Computed values

Task: estimate the HSE06 + spin-orbit coupling result for hole carriers in monoclinic ClHg$_{2}$P$_{3}$ (C2/c, #15).
Answer: Seebeck coefficient at 300 K (doping 1e+18 per cm³) 487 μV/K, Seebeck coefficient at 300 K (doping 1e+19 per cm³) 292 μV/K, Seebeck coefficient at 300 K (doping 1e+20 per cm³) 124 μV/K and Seebeck coefficient at 300 K (doping 1e+21 per cm³) 41 μV/K

Task: estimate the PET-OMat-S (machine-learned potential) result for wolframite-type indium orthovanadate.
Answer: volume 11.5 Å³/atom
In the lab, InVO4 (Cmcm) shows a volume of 13.53 Å³/atom (diffraction).

Task: estimate the r2SCAN+rVV10 result for a self-trapped hole in CsNaTe (P4/nmm).
Answer: trapping energy 0.08 eV, level above valence band 0.43 eV and distortion energy 0.35 eV

Task: estimate the DFT (r2SCAN) result for orthorhombic Ge$_{3}$Ru$_{4}$Ti (Pmmm, #47).
Answer: volume 13.8 Å³/atom

Q: What does DFT (r2SCAN) give for the (110) facet of tetragonal CoPt$_{5}$ (P4/mmm, #123) (thickness t = 7.7 Å)?
A: The net moment is 0.55 μB/atom.

Task: estimate the hybrid DFT (HSE06) result for triclinic C$_{7}$H$_{5}$NOS (P$\bar{1}$, #2).
Answer: calculated band gap 3.66 eV

Q: What does r2SCAN+rVV10 give for amorphous Hf54Al23Si23 oxynitride with 50% N (remark: a learned potential made the glass; this method failed its lab check; its conductivities tend to be low)?
A: The Allen-Feldman thermal conductivity at 300 K is 0.740 W/(m K) and the thermal diffusivity at 300 K is 0.317 mm²/s.

Q: What does r2SCAN+U give for monoclinic NiO$_{4}$Te (P2$_{1}$/c, #14)?
A: The bulk modulus is 164 GPa.

Q: What does PBE0 give for a neutral Te vacancy (site 1 of 8) in Cd7ZnTe8 (P3m1) (48-atom cell)?
A: The calculated widest gap near the Fermi level is 2.064 eV and the calculated gap between filled and empty levels is 2.064 eV.

Q: What does DFT (r2SCAN) give for trigonal AlLaNiPd (P$\bar{3}$m1, #164)?
A: The electrons per atom (filled shells, La 5d) is 2.1, the band centre from the Fermi level (filled shells, La 5d) is -2.45 eV, the electrons per atom (filled shells, La 4f) is 0.2, the band centre from the Fermi level (filled shells, La 4f) is -1.96 eV, the electrons per atom (filled shells, Ni 3d) is 8.9 and the band centre from the Fermi level (filled shells, Ni 3d) is -1.90 eV.

Task: estimate the r2SCAN+rVV10 result for monoclinic AgLaTe$_{2}$ (P2$_{1}$/c, #14).
Answer: volume 33.6 Å³/atom

Task: estimate the RPBE result for UO2 (Fm-3m).
Answer: spin moment of U 1.70 μB
In experiments on it, the ordered moment is 1.74 μB (fluorite, for U).

Q: What does r2SCAN+rVV10 give for the t-HfO$_{2}$(001)/RuS$_{2}$(100) interface?
A: The work of separation is 0.81 J/m², the shortest distance across is 2.22 Å and the interface dipole is 0.54 eV.

Q: What does r2SCAN with HSE06 band edges give for a vacancy on the germanium sublattice in orthorhombic Li$_{4}$GeO$_{4}$ (lithium orthogermanate) (Cmcm, #63) (remark: further charges may be stable)?
A: The transition level above valence band (-3/-4) is 4.59 eV and the transition level below conduction band (-3/-4) is 1.60 eV.

Q: What does hybrid DFT (HSE06) give for N migration by the interstitial mechanism in SiGe (ordered zinc-blende, charge -1)?
A: The migration barrier (in all three dimensions) is 1.21 eV.

Task: estimate the DFT (r2SCAN) result for LaRhSi3 (I4mm).
Answer: resistivity rise at 300 K 0.39 % per K, resistivity at 77 K 3.6 μΩ cm, resistivity of 8nm wire along best of three axes at 300 K 47 μΩ cm, current weighted mean free path at 300 K 6.3 nm, Drude lifetime at 300 K 9.1 fs and electronic thermal conductivity by Wiedemann Franz at 300 K 25 W/(m K)

Task: estimate the HSE06 + spin-orbit coupling result for hole carriers in monoclinic K$_{2}$C$_{2}$O$_{4}$·H$_{2}$O (C2/c, #15) (remark: The holes are so heavy that they may hop rather than move in bands, which the calculation assumes).
Answer: Seebeck coefficient at 600 K (doping 1e+18 per cm³) 834 μV/K, Seebeck coefficient at 600 K (doping 1e+19 per cm³) 635 μV/K, Seebeck coefficient at 600 K (doping 1e+20 per cm³) 437 μV/K and Seebeck coefficient at 600 K (doping 1e+21 per cm³) 238 μV/K

Task: estimate the DFT (r2SCAN) result for BeHg3Se3Te (Amm2).
Answer: density 7.329 g/cm³, mean distance to the nearest neighbour 2.526 Å, lattice constant a 4.248 Å, lattice constant b 8.545 Å, lattice constant c 12.18 Å and mean distance from the Be site to its 4 nearest neighbours 2.388 Å

Q: What does r2SCAN+rVV10 give for monoclinic Bi$_{4}$MnTe$_{7}$ (C2/m, #12)?
A: The Curie Weiss temperature is -88 K.

Task: estimate the DFT (r2SCAN) result for a defect pair of oxygen-site fluorine and oxygen-site fluorine in bixbyite diindium trioxide (Ia$\bar{3}$, #206).
Answer: binding energy (positive if they attract) (F_O(+1) + F_O(+1) → F_O–F_O(+2)) -0.34 eV

Q: What does r2SCAN+rVV10 give for monoclinic O$_{15}$P$_{5}$V (Pc, #7)?
A: The volume is 12.6 Å³/atom.

Q: What does r2SCAN+D3(BJ)-ATM give for orthorhombic CdLi$_{2}$Rb$_{2}$Se$_{4}$Zn (C222, #21) (lattice parameters set to Rb$_{2}$Li$_{2}$MgZnSe$_{4}$ values)?
A: The lowest optical phonon at the zone centre (negative if imaginary) is 59.97 cm⁻¹, the mean electronic relative permittivity is 4.683 and the long-wavelength refractive index (mean over directions) is 2.164.

Task: estimate the DFT (r2SCAN) result for tetragonal Pt$_{6}$YZn (P4/mmm, #123).
Answer: states at the Fermi level 0.79 per eV per atom

Task: estimate the DFT (r2SCAN) result for monoclinic SrRuO$_{3}$ (monostrontium ruthenate) (P2$_{1}$/m, #11) (at a temperature of 300 K).
Answer: median speed (heat carriers along the best direction) 2.6 km/s and median lifetime (heat carriers along the best direction) 6.2 ps